First-principles data

Formula	Space group	System	Method	Remark	Result	experiment
Ga3As2P	Imm2	light: lamp, lifetime: 1, gap: HSE06, bands: semilocal	HSE06, with r2SCAN's spin-orbit correction	-	calculated energy gap of the cell's light-absorbing material 1.64 eV	-
Rb3AlO3 (rubidium aluminum oxide)	C2/m	-	DFT-r2SCAN	-	formation energy from the elements -2.11 eV/atom	-
RbLiPbO2	C2/m	-	r2SCAN+rVV10	-	hole effective mass at 9° from [101] 0.99 m_0; hole effective mass at 26° from [10−1] 3.7 m_0; effective mass of holes in the b direction 7.1 m_0	-
F-43m CdTe(111)B on P212121 BaSiO3(001)	-	-	r2SCAN+rVV10 with HSE06 band edges	-	valence band offset (CdTe relative to BaSiO3) 2.26 eV; conduction band offset (CdTe relative to BaSiO3) -2.91 eV	-
BiMgF5 (bismuth magnesium fluoride)	C2/c	-	DFT-r2SCAN	-	CBM effective mass 1.40 m_0	-
BaHgS2 (barium mercury sulfide)	R-3m	-	PET-OMat-S (machine-learned potential)	-	cell volume per atom 40.2 Å³ per atom	BaHgS2 (Pmc21): volume 27.86 Å³/atom (296 K, diffraction)
Tl3LaPr2Te6 (thallium lanthanum praseodymium telluride)	C2/m	-	r2SCAN+rVV10	4f levels left out	energy above the ground-state hull 0.0 meV atom⁻¹; mass density 6.79 g/cm3; formation energy per atom including spin-orbit coupling -1.239 eV/atom	-
TaVRu2	P4/mmm	-	DFT-r2SCAN	-	plasma frequency 5.60 eV; vF,rms 4.49 ×10⁵ m/s; figure of merit ρ0λ 8.03 ×10⁻¹⁶ Ω m²; plasma frequency along the direction where it is lowest 4.67 eV; maximum plasma energy ħω_p 6.01 eV; ρλ product along the best axis 7.10 ×10⁻¹⁶ Ω m²	-
YRh2NiB (yttrium rhodium nickel boride)	P4/mmm	+1% axial strain in the [100] direction	DFT-HSE06	-	calculated bandgap energy 0.00 eV	-
Mn-Ga-Al compound Mn2GaAl	I4/mmm	-	DFT-r2SCAN	-	mass density 6.13 g/cm3; signed distance to the hull of all other phases (positive above) -1 meV atom⁻¹; atomisation energy per atom 3.50 eV/atom; density of states at the Fermi energy 0.33 per eV per atom	-
Li10N3At	P-6m2	-	r2SCAN shifted to the HSE06 gap	-	RI (long-wavelength limit) 2.22; high-frequency dielectric constant 4.93; optical constant n at 589 nm 2.43; long-wavelength refractive-index anisotropy 0.001; birefringence (λ = 589 nm) 0.043; E_onset (direct absorption, α = 1/μm) 2.64 eV	-
Na6Mn3Cl14	P3	-	r2SCAN+U+rVV10	-	cell volume per atom 24.8 Å³ per atom	-
Sr3CoScO6 (strontium cobalt scandium oxide)	R-3c	-	r2SCAN+U	-	CBM effective mass 9.30 m_0	-
Zr2Ti5Co2Ni	P4/mbm	-	DFT-r2SCAN	-	density of states at the Fermi level 0.96 per eV per atom	-
Ba3Cr2S6 (barium chromium sulfide)	I4/mmm	-	DFT-r2SCAN	-	lowest optical-branch frequency at the BZ center (negative for an imaginary mode) 46.32 cm-1	-
Sc3InS6 (scandium indium sulfide)	R3	-	DFT-HSE06	-	calculated bandgap energy 2.40 eV	-
BiHSe2O6	Cc	-	r2SCAN+rVV10	-	∂Eg/∂p -71.9 meV/GPa; calculated V(dE_g/dV) 1.75 eV; calculated direct band gap deformation potential ∂Eg,dir/∂ln V 1.49 eV; B 24.4 GPa	-
2H-MoSe2	P63/mmc	Mo-site Ta, Δμ at the growth limit of lowest defect ΔHf	r2SCAN+rVV10 with HSE06 band edges	The perfect crystal gains by a distortion that a defect or a carrier set off in another calculation, so it is probably unstable at 0 K, and these numbers are for the undistorted form	E_f(q = 0, EF = E_VBM) 0.40 eV; E_f(q = -1, EF = E_VBM) 0.49 eV	-
SrBiO5N	Cm	-	r2SCAN shifted to the HSE06 gap	-	n (λ = 589 nm, E at 12° to c) 1.91; index of refraction along b at a wavelength of 589 nm 1.94; refractive index at 589 nm in a direction 11° from the a axis 1.95	-
ZnSrOS	Cmc21	-	DFT-r2SCAN	-	Zn NQCC (absolute value) 17.5 MHz; highest zero-field quadrupole resonance frequency of the Zn nuclei 5.10 MHz; principal component of the electric field gradient at the oxygen site 6.69 ×10²¹ V/m²; EFG asymmetry (O) 0.62; O NQCC (absolute value) 4.14 MHz; highest zero-field quadrupole resonance frequency of the O nuclei 1.17 MHz	-
Ag2ZnCl4	Aem2	-	DFT-PBEsol	-	a-axis lattice constant 7.862 Å; lattice parameter b 7.519 Å; cell length c 11.65 Å; mass density 4.079 g/cm3; mean nearest-neighbour distance 2.348 Å	-
CdThP2O8	P-1	-	DFT-r2SCAN	-	occupation n_4d per Cd atom 10; DOS-weighted average of E − E_VBM over occupied Cd 4d states -6.05 eV; occupation n_6d per Th atom 1.3; DOS-weighted average of E − E_VBM over occupied Th 6d states -3.86 eV; occupation n_5f per Th atom 0.5; DOS-weighted average of E − E_VBM over occupied Th 5f states -2.49 eV	-
PuRh2Si2	I4/mmm	-	DFT-r2SCAN	-	reflectivity at 450 nm 43 %; reflectivity at 550 nm 50 %; reflectivity at 633 nm 57 %; reflectivity at 650 nm 58 %	-
ScAg5Zn2	Amm2	-	DFT-r2SCAN	-	imaginary part of the interband dielectric function at 0.5 eV 125; imaginary part of the interband dielectric function at 0.75 eV 56; imaginary part of the interband dielectric function at 1 eV 42; imaginary part of the interband dielectric function at 1.25 eV 34; imaginary part of the interband dielectric function at 1.5 eV 22; imaginary part of the interband dielectric function at 2 eV 14	-